Calculated properties

When Co1 La6 Pd3 (P21/c) is calculated with DFT (r2SCAN), the zz component of the Co electric-field-gradient tensor in its principal axis system is -6.25 ×10²¹ V/m², the (V_xx − V_yy)/V_zz at the Co site is 0.99, the magnitude of the Co quadrupole coupling constant is 63.5 MHz and the highest Co NQR frequency is 12.2 MHz.
When At1 Br2 Tl1 (R-3m) is calculated with r2SCAN+rVV10, the distance between the nearest astatine and bromine atoms is 2.79 angstrom and the distance between the nearest thallium and bromine atoms is 3.27 angstrom.
We ran r2SCAN+rVV10 on cubic BaSnO3(100) covered by tetragonal Y2BiO2(001) (remark: this method failed a lab check: work of separation) and found that its separation work is 3.19 J m-2.
We ran r2SCAN+rVV10 on As1 F8 Sc1 (P212121) and found that its ΔE_f is -3.1 eV atom⁻¹.
When C6H10S (C2/c) is calculated with r2SCAN+rVV10, the energy above hull (E_hull) is 170 meV atom⁻¹, the energy of cohesion is 4.30 eV atom⁻¹ and the crystallographic density D_x is 1.18 g/cm³.
We ran HSE12s on B1 Cr1 (Cmcm) and found that its average volume per atom is 8 Å³ per atom. In the lab, B1 Cr1 (Cmcm) shows a volume of 8.50 Å³/atom (diffraction).
We ran hybrid DFT (HSE06) on an isolated sheet of C3NH5Cl (remark: without LO-TO splitting) and found that its top zone-centre optical mode is 3215 cm⁻¹.
We ran GW (G0W0@HSE06) on HfSn2PtS8 (P3m1) (+2.4% biaxial strain in the (0001) plane) and found that its onset energy of strong light absorption (abs. coeff. 10/μm) is 2.618 eV, its power reflection coefficient at 589 nm is 28.37 %, its refractive index at 589 nm is 3.280, its absorption index k at 589 nm is 0.005, its refractive index at 193 nm is 2.797 and its absorption index k at 193 nm is 1.837.
When CaCo2Cl6 (C2/m) is calculated with r2SCAN+U+rVV10, the calculated 1L band gap is 3.48 eV and the calculated minimum vertical band gap of the free-standing layer is 3.52 eV.
We ran r2SCAN with spin–orbit coupling on electrons in the conduction band of L-SbOF (Pnma) and found that its Seebeck coefficient at 300 K and a carrier concentration of 1e+18 cm⁻³ is -544 uV/K, its Seebeck coefficient at 300 K and a carrier concentration of 1e+19 cm⁻³ is -347 uV/K, its Seebeck coefficient at 300 K and a carrier concentration of 1e+20 cm⁻³ is -164 uV/K and its Seebeck coefficient at 300 K and a carrier concentration of 1e+21 cm⁻³ is -50 uV/K.
We ran r2SCAN+rVV10 on Ba1 Mn4 Sb12 (Im-3) and found that its Ba-5d N(E_F) per eV per Ba atom is 0.51, its Mn-3d N(E_F) per eV per Mn atom is 0.70, its Sb-5s N(E_F) per eV per Sb atom is 0.043 and its Sb-5p N(E_F) per eV per Sb atom is 0.33.
We ran DFT (r2SCAN) on Co2 Ga4 Ti3 (C2/m) and found that its distance between the nearest cobalt and gallium atoms is 2.36 angstrom and its distance between the nearest titanium and gallium atoms is 2.67 angstrom.
We ran DFT (r2SCAN) on Nb1 P2 Pd1 (Pnma) and found that its distance between the nearest palladium and phosphorus atoms is 2.41 angstrom and its distance between the nearest niobium and phosphorus atoms is 2.54 angstrom.
When NaLi2CoF6 (P1) is calculated with hybrid DFT (HSE06), the calculated direct band gap is 4.31 eV.
We ran r2SCAN+rVV10 on C12H9CoO4 (C2/c) and found that its n-type DOS effective mass is 4.5 m_e, its effective density of states in the conduction band at 300 K is 2.4e+20 cm⁻³, its energy of the next conduction band above the lowest one is 0.00 eV, its effective mass (holes) is 9.5 m_e, its hole density-of-states effective mass is 5.9 m_e and its N_v at 300 K is 3.6e+20 cm⁻³.
We ran HSEsol on B2 O3 (Pbcn) and found that its calculated direct band gap is 10.81 eV, its crystallographic density D_x is 3.14 g/cm³ and its energy above the lowest-energy combination of other phases is 12 meV atom⁻¹. Experimentally, B2 O3 (amorphous) has a density of 1.84 g/cm³ (commercial glass, from specific gravity).